Computed values

| Crystal | Symmetry | System | Method | Remark | Result | observed |
|---|---|---|---|---|---|---|
| Gd3ONTe2 | Pnma | - | hybrid DFT (HSE06) | - | computed least direct gap 1.69 eV; computed band gap with spin-orbit coupling 1.62 eV | - |
| BaSrAsH | P63mc | - | r2SCAN+rVV10 | - | computed least direct gap 2.18 eV | - |
| SrBr2·6H2O | P321 | - | hybrid DFT (HSE06) | - | computed least direct gap 5.47 eV; computed band gap with spin-orbit coupling 5.42 eV | - |
| C15H12ClN3O5 | P21 | - | hybrid DFT (HSE06) | - | computed least direct gap 2.38 eV; computed band gap with spin-orbit coupling 2.38 eV | - |
| Li3Ni2RuO6 | C2/m | - | r2SCAN+U | - | computed least direct gap 1.20 eV | - |
| Ba3Fe(BO3)3 | R-3 | - | hybrid DFT (HSE06) | - | computed least direct gap 3.72 eV | - |
| Mg4HgS5 | I-4 | - | hybrid DFT (HSE06) | - | computed least direct gap 3.48 eV; computed band gap with spin-orbit coupling 3.45 eV | - |
| In2PaI4Cl2 | C2/m | - | hybrid DFT (HSE06) | - | computed least direct gap 2.94 eV | - |
| NaVSi2O6 pyroxene | - | - | r2SCANh | - | computed least direct gap 2.53 eV | - |
| HgCdS2 | I-42d | - | hybrid DFT (HSE06) | - | computed least direct gap 1.25 eV; computed band gap with spin-orbit coupling 1.24 eV; computed least direct gap with spin-orbit coupling 1.24 eV | - |
| Ge3P4 | Pnma | - | hybrid DFT (HSE06) | - | computed least direct gap 1.20 eV; density 2.98 g/cm³ | - |
| KNd2CuS4 | Cmcm | - | hybrid DFT (HSE06) | 4f levels left out | computed least direct gap 1.89 eV | - |
| Ca2AsAt | R-3m | - | r2SCAN+rVV10 | - | computed least direct gap 2.23 eV; computed band gap with spin-orbit coupling 1.72 eV; computed least direct gap with spin-orbit coupling 2.12 eV | - |
| Mg2Al2Se4S | P-3m1 | - | hybrid DFT (HSE06) | - | computed least direct gap 2.40 eV; computed band gap with spin-orbit coupling 2.26 eV; computed least direct gap with spin-orbit coupling 2.26 eV | - |
| Mn2TiO6 | P-31m | - | hybrid DFT (HSE06) | - | computed least direct gap 3.00 eV | - |
| sulvanite-type Cu3NbS4 | P-43m | non-spin-polarized | hybrid DFT (HSE06) | - | computed least direct gap 3.16 eV; density 3.97 g/cm³ | - |
| KCuMnS2 | Cmme | - | DFT (r2SCAN) | - | computed least direct gap 1.94 eV | - |
| InS | R3m | - | HSE06+D3 | - | computed least direct gap 1.67 eV; computed band gap with spin-orbit coupling 1.67 eV; density 4.81 g/cm³; energy above competing phases 28 meV/atom | InS (Pnnm): density 5.18 g/cm³; InS (orthorhombic, Pnnm): smallest direct gap 2.58 eV (single crystal, 10 K, optical absorption), band gap 2.11 eV (single crystal, 10 K, optical absorption) |
| Zn2GeSe4 | I-4 | - | hybrid DFT (HSE06) | - | computed least direct gap 2.04 eV; computed band gap with spin-orbit coupling 1.90 eV; density 5.09 g/cm³; energy above competing phases 28 meV/atom | - |
| Ag2SnSe2S | Cmc21 | - | hybrid DFT (HSE06) | - | computed least direct gap 0.88 eV | - |
| Ti3O5 | C2/m | - | r2SCAN+U | - | computed least direct gap 0.56 eV | - |
| HoD3-type YH3 | - | - | hybrid DFT (HSE06) | - | computed least direct gap 0.37 eV; computed band gap with spin-orbit coupling 0.37 eV; computed least direct gap with spin-orbit coupling 0.37 eV | band gap 2.6 eV (hexagonal), optical gap 2.8 eV |
| SbNS | P21/c | - | hybrid DFT (HSE06) | - | computed least direct gap 2.34 eV; computed band gap with spin-orbit coupling 1.82 eV; computed least direct gap with spin-orbit coupling 2.29 eV | - |
| BaFeN3 | Pmc21 | - | hybrid DFT (HSE06) | - | computed least direct gap 1.09 eV | - |